First-principles data

Q: What does r²SCAN give for tetragonal Fe5Co6Si4 (P-4m2)?
A: The maximum atomic magnetic moment μ_max is 2.96 μ_B, the magnetic polarization J is 1.38 T, the Fermi-level spin polarization magnitude is 88 % and the ferromagnetic stabilization energy relative to the lowest competing magnetic order is 105 meV per magnetic atom.

Q: What does r²SCAN give for orthorhombic MgTi5Cr6Ge6 (Amm2)?
A: The maximum atomic magnetic moment μ_max is 2.60 μ_B, the magnetic polarization J is 0.50 T, the Fermi-level spin polarization magnitude is 14 % and the ferromagnetic stabilization energy relative to the lowest competing magnetic order is 53 meV per magnetic atom.

Task: estimate the r²SCAN result for monoclinic KCaGd2Y3O5Cl6 (Cm).
Answer: maximum atomic magnetic moment μ_max 6.88 μ_B, magnetic polarization J 0.00 T and ferromagnetic stabilization energy relative to the lowest competing magnetic order -34.9 meV per magnetic atom

Task: estimate the r²SCAN result for Fe5AlS8 (P3m1).
Answer: maximum atomic magnetic moment μ_max 3.46 μ_B, magnetic polarization J 0.00 T, Fermi-level spin polarization magnitude 0.00 % and ferromagnetic stabilization energy relative to the lowest competing magnetic order -312 meV per magnetic atom

Q: What does r²SCAN give for Li2Mg9Ni4HfO16 (I4/mmm)?
A: The maximum atomic magnetic moment μ_max is 1.56 μ_B, the magnetic polarization J is 0.00 T and the ferromagnetic stabilization energy relative to the lowest competing magnetic order is -202 meV per magnetic atom.

Q: What does r²SCAN give for hexagonal TiNbN2 (P63/mmc) (remark: the magnetic order is undecided)?
A: The maximum atomic magnetic moment μ_max is 0.11 μ_B, the magnetic polarization J is 0.05 T, the Fermi-level spin polarization magnitude is 2 % and the ferromagnetic stabilization energy relative to the lowest competing magnetic order is 0.8 meV per magnetic atom.

Task: estimate the r²SCAN result for hexagonal indium manganite (P63/mmc) (remark: the magnetic order is undecided).
Answer: maximum atomic magnetic moment μ_max 3.13 μ_B and magnetic polarization J 0.00 T
In the lab, MnInO3 (hexagonal manganite, P63cm) shows an ordered moment of 3.25 μB (for Mn, 1.5 K, neutron powder diffraction).

Q: What does r²SCAN give for YCoHfN3 (Cm)?
A: The maximum atomic magnetic moment μ_max is 2.10 μ_B, the magnetic polarization J is 0.00 T and the ferromagnetic stabilization energy relative to the lowest competing magnetic order is -12 meV per magnetic atom.

Task: estimate the r²SCAN result for monoclinic CeCuS2 (P21/c) (remark: the magnetic order is undecided).
Answer: maximum atomic magnetic moment μ_max 0.99 μ_B, magnetic polarization J 0.14 T and ferromagnetic stabilization energy relative to the lowest competing magnetic order 1 meV per magnetic atom

Task: estimate the r²SCAN result for monoclinic LuAgV2Te4 (P21/m).
Answer: maximum atomic magnetic moment μ_max 2.59 μ_B, magnetic polarization J 0.00 T and ferromagnetic stabilization energy relative to the lowest competing magnetic order -75 meV per magnetic atom

Task: estimate the r²SCAN result for hexagonal MnCo2Pt (P-6m2).
Answer: maximum atomic magnetic moment μ_max 3.58 μ_B, magnetic polarization J 1.70 T, Fermi-level spin polarization magnitude 64 % and ferromagnetic stabilization energy relative to the lowest competing magnetic order 19 meV per magnetic atom

Task: estimate the r²SCAN result for hexagonal Co3GaGe2 (P6/mmm).
Answer: maximum atomic magnetic moment μ_max 0.92 μ_B, magnetic polarization J 0.00 T, Fermi-level spin polarization magnitude 0.00 % and ferromagnetic stabilization energy relative to the lowest competing magnetic order -18 meV per magnetic atom

Q: What does r2SCAN+rVV10 give for hexagonal RhMo2Te4 (P63/mmc)?
A: The maximum atomic magnetic moment μ_max is 0.82 μ_B, the magnetic polarization J is 0.00 T, the Fermi-level spin polarization magnitude is 0.00 % and the ferromagnetic stabilization energy relative to the lowest competing magnetic order is -16 meV per magnetic atom.

Task: estimate the r²SCAN result for cubic perovskite BaRuO3 (Pm-3m).
Answer: maximum atomic magnetic moment μ_max 1.23 μ_B, magnetic polarization J 0.39 T, Fermi-level spin polarization magnitude 59 % and ferromagnetic stabilization energy relative to the lowest competing magnetic order 24 meV per magnetic atom
In experiments on BaRuO3 (Pm-3m), the saturation moment per atom is 0.16 μB (3C cubic perovskite).

Task: estimate the r²SCAN result for rhombohedral ScFe3Co8Ga4 (R-3m).
Answer: maximum atomic magnetic moment μ_max 2.95 μ_B, magnetic polarization J 0.97 T, Fermi-level spin polarization magnitude 16 % and ferromagnetic stabilization energy relative to the lowest competing magnetic order 9 meV per magnetic atom

Task: estimate the r²SCAN result for Mn2CoPo (P4/nmm).
Answer: maximum atomic magnetic moment μ_max 3.68 μ_B, magnetic polarization J 1.27 T, Fermi-level spin polarization magnitude 100 % and ferromagnetic stabilization energy relative to the lowest competing magnetic order 9.4 meV per magnetic atom

Task: estimate the r2SCAN+rVV10 result for monoclinic YBiCo2Se5 (P21/m).
Answer: maximum atomic magnetic moment μ_max 1.94 μ_B, magnetic polarization J 0.00 T, Fermi-level spin polarization magnitude 0.00 % and ferromagnetic stabilization energy relative to the lowest competing magnetic order -119 meV per magnetic atom

Task: estimate the r2SCAN+rVV10 result for orthorhombic tantalum(III) fluoride (Immm).
Answer: maximum atomic magnetic moment μ_max 0.31 μ_B, magnetic polarization J 0.00 T and ferromagnetic stabilization energy relative to the lowest competing magnetic order -19 meV per magnetic atom

Task: estimate the r2SCAN+rVV10 result for monoclinic Ta2NO7 (C2/m).
Answer: maximum atomic magnetic moment μ_max 0.39 μ_B, magnetic polarization J 0.08 T, Fermi-level spin polarization magnitude 99 % and ferromagnetic stabilization energy relative to the lowest competing magnetic order 14 meV per magnetic atom

Q: What does r²SCAN give for Fe4Co8Ga3Ge (Pm-3m)?
A: The maximum atomic magnetic moment μ_max is 2.99 μ_B, the magnetic polarization J is 1.35 T, the Fermi-level spin polarization magnitude is 46 % and the ferromagnetic stabilization energy relative to the lowest competing magnetic order is 123 meV per magnetic atom.

Task: estimate the r2SCAN+U result for orthorhombic Ni5GeO4(BO3)2 (Pnma).
Answer: maximum atomic magnetic moment μ_max 1.70 μ_B, magnetic polarization J 0.00 T and ferromagnetic stabilization energy relative to the lowest competing magnetic order -18 meV per magnetic atom

Task: estimate the r2SCAN+U result for tetragonal Sr3FeMoO7 (I4mm).
Answer: maximum atomic magnetic moment μ_max 3.86 μ_B, magnetic polarization J 0.00 T and ferromagnetic stabilization energy relative to the lowest competing magnetic order -184 meV per magnetic atom

Task: estimate the r2SCAN+U result for cubic CaCu3O4 (Pm-3n).
Answer: maximum atomic magnetic moment μ_max 0.59 μ_B, magnetic polarization J 0.00 T and ferromagnetic stabilization energy relative to the lowest competing magnetic order -74 meV per magnetic atom

Task: estimate the r2SCAN+U+rVV10 result for rhombohedral Bi2CoSnO6 (R3).
Answer: maximum atomic magnetic moment μ_max 2.59 μ_B, magnetic polarization J 0.00 T and ferromagnetic stabilization energy relative to the lowest competing magnetic order -3 meV per magnetic atom